Within GW (G0W0@r2SCAN), ZnSn2O5 (C2/c) is found to have a calculated smallest direct gap of 3.059 eV.

Within DFT-HSE06, SrGeO₂ (#59) is found to have a calculated smallest direct gap of 2.899 eV.

Within DFT-HSE06, ordered In₀.₅Ga₀.₁₂₅Al₀.₃₇₅P (#119) is found to have a calculated smallest direct gap of 2.151 eV and a hole mass (harmonic mean over directions) of 0.262 m_e.

Within DFT-HSE06, ordered AlP₀.₅Sb₀.₅ (#26) is found to have a calculated smallest direct gap of 1.462 eV.

Within DFT-HSE06, ordered In₀.₅Al₁.₅S₀.₅Te₂.₅ (#8) (lattice fixed to that of InSb₃STe₅) is found to have a calculated smallest direct gap of 1.634 eV.

ordered Ga₀.₅Al₀.₅P₀.₂₅As₀.₇₅ (#156) (ε = +2% along [0001], all other strain components zero) was studied in PBEsol+D3(BJ), where its calculated smallest direct gap equals 1.077 eV.

IrI₃ (iridium(III) iodide) (#162) was studied in BEEF-vdW, where its calculated smallest direct gap equals 1.402 eV.

Experiment gives MgZnO2 (alloy, P63mc) a band gap of 4.5 eV (film). MgZnO2 (Cm) (+1.6% biaxial strain in the (001) plane) was studied in HSE06@PBE, where its calculated smallest direct gap equals 3.611 eV.